Within r2SCAN+rVV10, Na2UO4 (P4/mmm) is found to have a computed bandgap energy of 2.06 eV.
HfSn2S2Se4 (Cm) was studied in rev-vdW-DF2, where its ΔEf equals -0.72 eV atom⁻¹.
Within r2SCAN+rVV10 with HSE06 band edges, monolayer WS2 on Ag(100) (remark: this method failed a lab check: a barrier's change between two contacts, against spectra) is found to have an electron barrier height of 0.508 eV and a hole barrier height of 1.56 eV.
TaZr2Ge2(100) (P4/mbm) (3.5 Å film) was studied in r2SCAN+SOC, where its vacuum work function equals 3.93 eV.
CB electrons in B2 BaS was studied in r2SCAN with spin–orbit coupling, where its S (600 K, doping 1e+18 cm⁻³) equals -563 μV K⁻¹, its S (600 K, doping 1e+19 cm⁻³) equals -366 μV K⁻¹, its S (600 K, doping 1e+20 cm⁻³) equals -180 μV K⁻¹ and its S (600 K, doping 1e+21 cm⁻³) equals -56 μV K⁻¹.
P4/mmm NbIr(101)/P63/mmc Mg(0001) was studied in r2SCAN+rVV10, where its work of separation W_sep equals 2.48 J/m², its minimum interfacial distance equals 2.57 angstrom and its contact potential difference equals 0.503 eV.
Within r2SCAN+rVV10, LaAg(IO3)4 (Cc) is found to have an energy above hull (E_hull) of 7 meV per atom, a cohesive energy per atom of 3.55 eV atom⁻¹, a density of 5.50 g/cm3 and a formation energy E_f calculated with spin–orbit coupling (SOC) of -0.899 eV atom⁻¹.
Within DFT (r2SCAN), BaCu2CoSe4 (Ama2) is found to have a root-mean-square displacement of Ba along one axis at 298 K of 0.123 angstrom, a root-mean-square displacement of Cu along one axis at 298 K of 0.123 angstrom, a root-mean-square displacement of Co along one axis at 298 K of 0.109 angstrom and a root-mean-square displacement of Se along one axis at 298 K of 0.118 angstrom.
Ru6Ti6AsP5 (P-62m) (spin-orbit: if heavy) was studied in isotropic Eliashberg theory in r2SCAN, where its isotropic Eliashberg Tc (r2SCAN, SOC-corrected where applicable) equals 29.5 K.
Within r2SCAN+rVV10, Cd2SrCl6 (P-31m) is found to have an effective mass of conduction electrons within the a–b plane of 0.42 m_e and an effective electron mass in the c direction of 0.44 m_e.
HgCsSbTe3 (Cmc21) was studied in r2SCAN+rVV10, where its energy separation between the two highest valence bands equals 0.16 eV.
Within r2SCAN+rVV10 shifted to the HSE06 gap, C10H4O2S4 (P-1) is found to have a zero-frequency electronic refractive index of 2.15, a high-frequency dielectric constant of 4.64, an index of refraction at 589 nm of 2.47, a static electronic birefringence of 0.691, an optical birefringence at 589 nm of 1.242 and a direct absorption edge (α = 1 μm⁻¹) of 1.82 eV.
Within hybrid DFT (HSE06), a nitrogen substitutional on oxygen neighboring a fluorine substitutional on oxygen in monoclinic HfO2 is found to have a metastable transition level ε(+4/+5) measured from the VBM of 1.27 eV, a metastable transition level ε(+4/+5) measured down from the CBM of 4.42 eV, a metastable transition level ε(+3/+4) measured from the VBM of 0.84 eV, a metastable transition level ε(+3/+4) measured down from the CBM of 4.85 eV, a metastable transition level ε(+2/+3) measured from the VBM of 1.53 eV and a metastable transition level ε(+2/+3) measured down from the CBM of 4.16 eV.
AgCuY2 (Amm2) was studied in DFT (r2SCAN), where its ΔEf equals -0.24 eV atom⁻¹.
Ag (P6/mmm) was studied in DFT (r2SCAN), where its mean atomic volume equals 17.7 Å³ per atom. As measured, Ag (Fm-3m) has a volume of 16.87 Å³/atom (diffraction).
PtLaGe (P-6m2) was studied in DFT (r2SCAN), where its volume-specific absorption cross-section σ_abs/V of a small sphere in H₂O (400–700 nm) equals 20 μm²/μm³ and its volume-specific absorption cross-section σ_abs/V of a small sphere in H₂O (700–1350 nm) equals 5.8 μm²/μm³.
Within hybrid DFT (HSE06), AgNiScF6 (P-31c) is found to have a largest absolute integrated magnetization in any Ni atomic sphere of 1.76 Bohr magnetons.
Interstitial Al in CaAl4O7 (C2/c) was studied in r2SCAN with HSE06 band edges (remark: further charges may be stable), where its emission linewidth at room temperature for hole capture by the +1 charge state equals 0.85 eV.
Within DFT (r2SCAN), Ti3W (Cmcm) is found to have a density of 8.22 g/cm3.
Within hybrid DFT (HSE06), BiAgCsF6 (P1) is found to have a largest absolute integrated magnetization in any Ag atomic sphere of 0.59 Bohr magnetons and a largest absolute integrated magnetization in any F atomic sphere of 0.14 Bohr magnetons.
Within DFT (r2SCAN), AuPt4Ca (F-43m) is found to have a density of states at the Fermi level of 0.94 per eV per atom.
Within r2SCAN with HSE06 band edges, VCu3Te3S (R3m) is found to have a Fermi-level limit for hole doping measured upward from the top of the valence band of -0.21 eV and a depth of the n-type pinning level below EC of -0.08 eV.
Within r2SCAN+U, Ti2Fe2O7 (P-1) is found to have a bulk modulus B0 of 200 GPa.
Within DFT (r2SCAN), InAu5Cu2 (I4/mmm) is found to have a Vzz(Cu) of 2.27 ×10²¹ V/m², an EFG asymmetry parameter η at the Cu site of 0.26, an absolute value of eQV_zz/h at the copper nucleus of 12.1 MHz and a frequency of the uppermost Cu NQR line of 6.11 MHz.